Calculated properties

| Crystal | Symmetry | System | Functional | Remark | Result | experiment |
|---|---|---|---|---|---|---|
| strontium bromide | Pnma, #62 | - | r2SCAN+rVV10 | - | dNN(Sr–Br) 3.06 Å | - |
| Fm-3m Pd (111) grown on P3221 SiO2 (01-11) | - | - | r2SCAN+rVV10 | - | minimum atom–atom distance between film and substrate 2.13 Å; interface dipole Δ -0.267 eV | - |
| Ta4Pd5Pt | Cmmm, #65 | - | DFT-LDA | doubtful: it includes the strain energy of another functional's geometry | heat of formation -0.42 eV per atom | - |
| 2H-molybdenum disulfide | P63/mmc, #194 | phosphorus substitutional on sulfur paired with a fluorine substitutional on sulfur | r²SCAN | - | binding energy (F_S⁺¹ + P_S⁻¹ ⇌ (F_S–P_S)⁰, energy released on pairing) 0.46 eV; binding energy (F_S⁰ + P_S⁻¹ ⇌ (F_S–P_S)⁻¹, energy released on pairing) 0.04 eV | - |
| LaFeSn2 | P-1, #2 | - | r²SCAN | - | average La Bader charge 1.47 e; average Fe Bader charge -0.16 e; average Sn Bader charge -0.65 e | - |
| YPdPtSi2(100) surface | P4/nmm, #129 | YPdPtSi2 termination above YPdPtSi2 | r²SCAN | - | mean tensile surface stress (τ11 + τ22)/2 2.2 N/m | - |
| Ba3Si2B6O16 | P-1, #2 | - | r²SCAN | - | hole effective mass mh* at 43° from the (001) normal 6.4 mₑ; hole effective mass mh* at 29° from the b* axis 15 mₑ; hole mass 28° off the a-axis 27 mₑ | - |
| cadmium metavanadate | Amm2, #38 | in the unit cell of ZnV2O6 | r²SCAN | - | computed bandgap 2.00 eV | - |
| rock-salt lead telluride(110) surface | - | 9.1-Å-thick slab | r2SCAN+rVV10 | doubtful: it includes the strain energy of another functional's geometry | surface energy 0.40 J/m2 | - |
| RaPH | R3m, #160 | - | r2SCAN+rVV10 | - | energy above the hull (EAH) 0.0 meV atom⁻¹; cohesive energy 3.34 eV per atom; D_calc 5.35 g/cm^3; ΔHf (incl. SOC) -0.825 eV per atom | - |
| V3B4 | Immm | - | r²SCAN | - | heat of formation -0.88 eV per atom | formation enthalpy -486.6 kJ/mol (298 K) |
| BaPdScSe3 | Pnma, #62 | - | r2SCAN+rVV10 | - | elastic shear modulus 26.5 GPa; Young's modulus 67.9 GPa; negative ratio of transverse to axial strain 0.28; D_calc 5.86 g/cm^3; bulk modulus 52.0 GPa; universal anisotropy index A^U 0.34 | - |
| Ca2GeBr6 | P-31m, #162 | - | r2SCAN+rVV10 | - | number of 4s electrons per germanium atom in filled states 2.0; VBM-referenced center of mass of the occupied Ge 4s partial DOS -6.03 eV; number of 4p electrons per germanium atom in filled states 1.6; number of 4p electrons per bromine atom in filled states 5.6; VBM-referenced center of mass of the occupied Br 4p partial DOS -2.12 eV | - |
| TiW2AlC2 | P63/mmc, #194 | - | r²SCAN | - | ħω_p 3.66 eV; r.m.s. Fermi speed 3.66 ×10⁵ m/s; bulk resistivity × electron mean free path 14.4 ×10⁻¹⁶ Ω m²; minimum plasma frequency 2.75 eV; largest principal plasma frequency 4.04 eV; product of resistivity and electron mean free path along the most favourable axis 11.6 ×10⁻¹⁶ Ω m² | - |
| C26H10N4S4 | P-1, #2 | - | r2SCAN+rVV10 | - | electron DOS effective mass 3.7 mₑ; conduction band effective density of states Nc at room temperature 1.8e+20 per cm³; ΔE to next CB 1.99 eV; hole effective mass mp* 6.4 mₑ; density of states effective mass of holes 8.5 mₑ; NV (300 K) 6.2e+20 per cm³ | - |
| ZrRhAs(10-10) surface | P-62m, #189 | 22.9-Å-thick slab | HSEsol | doubtful: the cell's symmetry or starting geometry may have kept it from a lower structure | mean density of states in a window of roughly ±0.2 eV centred on EF 0.341 states/eV per atom | - |
| C10H14MgN4O8 | P-1, #2 | biaxially strained by +1.5% in the (001) plane | r2SCAN+D3(BJ)-ATM | - | computed bandgap 3.56 eV | - |
| Cs3CdBr5 | I4/mcm, #140 | electrons | r2SCAN + spin-orbit coupling | - | Seebeck coefficient at 900 K and a carrier concentration of 1e+18 cm⁻³ -550 μV K⁻¹; Seebeck coefficient at 900 K and a carrier concentration of 1e+19 cm⁻³ -354 μV K⁻¹; Seebeck coefficient at 900 K and a carrier concentration of 1e+20 cm⁻³ -168 μV K⁻¹ | - |
| Ba2RuAu | R3m, #160 | - | r²SCAN | doubtful | mean magnitude of the group velocity on the Fermi surface 2.660 10⁵ m/s | - |
| Sb4O5Cl2 | P21/c, #14 | - | r2SCAN+rVV10 | - | ratio of bulk modulus to shear modulus 2.07; vl 3.55 km/s; transverse acoustic velocity 1.92 km/s; vm 2.15 km/s; Debye temp. 238 K; minimal lattice thermal conductivity (k_min) 0.57 W/mK | - |
| Pr2(I2O6)(IO3)4 | P21/c | - | r2SCAN shifted to the HSE06 gap | - | long-wavelength index of refraction 2.00; high-frequency dielectric constant 4.02; RI at 589 nm 2.06; double refraction at long wavelengths 0.099; birefringence at 589 nm 0.111; Abbe number 28 | - |
| zirconium vanadate | Pa-3, #205 | - | r²SCAN | - | band-gap shift per unit pressure 24.9 meV/GPa; computed change in band gap per unit volumetric strain -1.91 eV; computed rate of change of the minimum vertical gap with the natural logarithm of volume -1.53 eV; bulk modulus 76.6 GPa | bulk modulus 17 GPa (high-pressure synchrotron X-ray powder diffraction) |
| Sn2SbSe4 | Fdd2, #43 | - | HSE | - | computed bandgap 0.00 eV | - |
| CaAu2GeSe2S2 | C2, #5 | - | r2SCAN+rVV10 | - | exfoliation energy 23.8 meV/Å^2; energy per atom required to isolate a layer from the bulk 135 meV atom⁻¹; ionization potential of the 2D sheet 6.17 eV; electron affinity of an isolated layer 3.75 eV | - |
| Zr6FeCu5 | Immm, #71 | in the unit cell of Zr6FeCd5 | GGA-PBEsol | - | computed bandgap 0.00 eV | - |
| BaIn2P2 | P63/mmc | - | r2SCAN+rVV10 | - | maximum phonon wavenumber 309 cm-1; frequency of the uppermost LO branch as q → 0 309 cm-1; average phonon frequency ⟨ω⟩ 163 cm-1; TD derived from the average phonon frequency 312 K; width of the widest forbidden frequency range between phonon bands 34 cm-1; zero-point energy correction 30.3 meV atom⁻¹ | - |
| BiTa2O6F | Imma, #74 | - | r2SCAN+rVV10 | - | magnetic moment per atom 0.00 μ_B/atom | - |
| NiAs-type titanium monoselenide | P63/mmc, #194 | neutral titanium vacancy defect, at the Ti-rich extreme | r²SCAN | Another defect let the crystal relax to a form that is 12 meV per atom lower, so the crystal is unstable at 0 K, and these numbers are for the undistorted form | E_f 0.71 eV | - |
| NbSe5 | Cmcm, #63 | - | r2SCAN+rVV10 | - | imaginary part of the interband dielectric function at 0.5 eV 36; imaginary part of the interband dielectric function at 0.75 eV 28; imaginary part of the interband dielectric function at 1 eV 16; imaginary part of the interband dielectric function at 1.25 eV 12; imaginary part of the interband dielectric function at 1.5 eV 12; imaginary part of the interband dielectric function at 2 eV 7.0 | - |
| ordered Mg0.5Zn0.5Ag | Fm-3m, #225 | - | r²SCAN | - | heat of formation -0.13 eV per atom | - |
| Lu2Nb2O7 | Fd-3m, #227 | - | r²SCAN | - | Vzz at the Lu nucleus -23.4 ×10²¹ V/m²; Lu quadrupolar asymmetry parameter ηQ 0.13; Lu NQCC (absolute value) 1972 MHz; highest pure quadrupole resonance frequency of lutetium 422 MHz; Vzz at the Nb nucleus 4.22 ×10²¹ V/m²; Nb quadrupolar asymmetry parameter ηQ 0.61 | - |
| FeCo5 | Cmmm | - | r²SCAN | - | largest site-resolved magnetic moment 2.97 μ_B; saturation magnetisation μ_0M_s 2.17 T; magnitude of the spin polarization at the Fermi level 66 %; energetic preference for ferromagnetism over the lowest-lying alternative ordering 194 meV per magnetic atom | - |